r2SCAN+rVV10 run on PaDySe4 (C2/m, no. 12) (remark: 4f levels left out) finished: theoretical E_gap = 1.16 eV
r2SCAN+rVV10 run on TiSe (Pnma) finished: theoretical E_gap = 0.00 eV
MN12-SX run on OsBeGe (I4mm, no. 107), on the lattice of BeOsSi finished: theoretical E_gap = 0.84 eV
GW (G₀W₀@r2SCAN) run on BiBaO2Cl (Cmcm, no. 63) finished: theoretical E_gap = 5.02 eV [expt.: band gap 3.71 eV (powder, UV-vis diffuse reflectance)]
HSE06 hybrid DFT run on Tl3DySc2S6 (C2/m) (remark: 4f levels left out) finished: theoretical E_gap = 1.54 eV
DD-r2SCANH run on HgCdMgS3 (P-4m2, no. 115) finished: theoretical E_gap = 2.42 eV
HSE06 hybrid DFT run on La2NiFeO6 (C2/m) finished: theoretical E_gap = 0.00 eV
r2SCAN+rVV10 run on C13H10FNO (P-1, no. 2) finished: theoretical E_gap = 3.28 eV
HSE06 hybrid DFT run on CsPo (Pbam), +3% biaxial strain in the (001) plane finished: theoretical E_gap = 1.21 eV
r2SCAN meta-GGA run on B6P5Sb (Cm, no. 8) finished: theoretical E_gap = 0.62 eV
vdW-DF-cx run on RuB2 (Pmmn) finished: theoretical E_gap = 0.00 eV [expt.: band gap 0 eV (a metal, no gap)]
HSE06 hybrid DFT run on SrSO4 (strontium sulphate) (Cmcm, no. 63) finished: theoretical E_gap = 7.72 eV